A15 GaMo3 [Pm-3n, #223]; PBEsol; volume 15 Å³/atom; vs observed: volume = 15.06 Å³/atom (30 K, diffraction)
Cr2Se3 [R-3c]; r2SCAN + spin-orbit coupling; spin magnetisation 0.70 T
DyNaNiO6W [P21, #4]; r2SCAN+U; sizes of spin moments without 4f moments (with spin-orbit coupling, Ni) 1.71 μB
Br8CrFe2 [Cm, #8]; HSE06; sizes of the largest moments within atomic spheres (Fe) 3.88 μB; sizes of the largest moments within atomic spheres (Cr) 2.94 μB; sizes of the largest moments within atomic spheres (Br) 0.20 μB
La4O12Ti3 [R-3, #148], (01-12) surface, terminated by O over Ti, from the bulk band edges; HSE06; surface electron affinity 2.4 eV
BaLaAuSeS2 [Cmcm], Sr on Au's site; r2SCAN+rVV10 with HSE06 band edges; unpaired electrons (charge +1) 0.00; unpaired electrons (charge 0) 1; unpaired electrons (charge -1) 0.00
C16H8Cl2CuN2O4 [P21, #4]; r2SCAN+rVV10; electrons per atom (filled shells, N 2p) 3.4; band centre from the valence band top (filled shells, N 2p) -5.52 eV; electrons per atom (filled shells, H 1s) 0.6; band centre from the valence band top (filled shells, H 1s) -6.42 eV; electrons per atom (filled shells, Cu 3d) 9.2; band centre from the valence band top (filled shells, Cu 3d) -2.92 eV
Bi2Pb2Se5 [P-3m1, #164]; r2SCAN+rVV10; exfoliation energy 18.7 meV/Å²; exfoliation energy 32 meV/atom; layer ionisation energy 5.97 eV
OsSc6Te2 [P-62m, #189]; r2SCAN; interband ε2 (0.5 eV) 63; interband ε2 (0.75 eV) 29; interband ε2 (1 eV) 34; interband ε2 (1.25 eV) 23; interband ε2 (1.5 eV) 23; interband ε2 (2 eV) 13
PrCu3Ru4O12 [Im-3]; r2SCAN; shear modulus 91.9 GPa; Young's modulus 244 GPa; Poisson ratio 0.33; density 7.41 g/cm³; hydrostatic bulk modulus 236 GPa; universal anisotropy index 0.30
ordered In0.5Ga1.5O3 [P-1, #2], dysprosium dopant on an indium site; r2SCAN with HSE06 band edges; emission width at 300 K (electron capture at charge +1) 0.67 eV
melt-quenched amorphous HfO2-Nb2O5 (molar ratio 91.3:8.7); r2SCAN+rVV10 (remark: a learned potential made the glass); harmonic heat capacity (500 K) 0.346 J/(g K); harmonic heat capacity (600 K) 0.358 J/(g K)
Ba2OSc2Sn2 [I4/mmm, #139]; r2SCAN; bulk over shear modulus 1.40; longitudinal sound speed 3.92 km/s; transverse sound speed 2.37 km/s; mean sound speed 2.62 km/s; Debye temperature 258 K; minimum lattice thermal conductivity 0.53 W/(m K)
BaAgSb [P63/mmc], Sr on Ag's site, in the growth that favours it most; r2SCAN+rVV10 with HSE06 band edges; formation energy with Fermi level in mid gap 1.49 eV
BaMn2O14Si4Sr2 [C2, #5]; r2SCAN+U and HSE06; strongest infrared line 1016 cm-1; strongest infrared line's intensity 1808 km/mol; total infrared intensity 16765 km/mol; highest polar longitudinal frequency 1086 cm-1
BeLi2O4Ti [I-4, #82]; r2SCAN + spin-orbit coupling; r2SCAN gap with the coupling 5.41 eV
Au4Cu5Ga [P-1, #2]; r2SCAN; plasma frequency 6.99 eV; rms Fermi velocity 9.76 ×10⁵ m/s; resistivity times mean free path 10.2 ×10⁻¹⁶ Ω m²; lowest plasma frequency 6.58 eV; highest plasma frequency 7.50 eV; resistivity times mean free path along best axis 9.09 ×10⁻¹⁶ Ω m²
Ba2AlIrO6 [Fm-3m]; HSE06; sizes of the largest moments within atomic spheres (Ir) 0.83 μB; sizes of the largest moments within atomic spheres (O) 0.14 μB
ordered ZnTe0.5Se0.5 [R3m, #160], nitrogen dopant on a selenium site; HSE06; transition level above valence band (0/-1) 0.06 eV; transition level below conduction band (0/-1) 1.48 eV
yttrium oxide bromide [R-3m, #166]; r2SCAN + spin-orbit coupling; valence spin splitting 0.00 meV; valence spin splitting coefficient α 0.00 eV Å; conduction spin splitting 0.00 meV; conduction spin splitting coefficient α 0.00 eV Å
Al3Pd4Y2Zn [P-4m2, #115]; r2SCAN; mean Bader charge (Y) 1.78 e; mean Bader charge (Pd) -2.02 e; mean Bader charge (Zn) 0.05 e; mean Bader charge (Al) 1.49 e
GaHfTa [Ima2, #46]; r2SCAN; volume 18 Å³/atom
CrMo3 [Immm, #71]; r2SCAN (remark: without LO-TO splitting); top optical phonon 285 cm-1
Mg3Te2Se [Cc], N on Se's site, in the growth that favours it most; r2SCAN+rVV10 with HSE06 band edges (remark: further charges may be stable); formation energy with Fermi level in mid gap 1.17 eV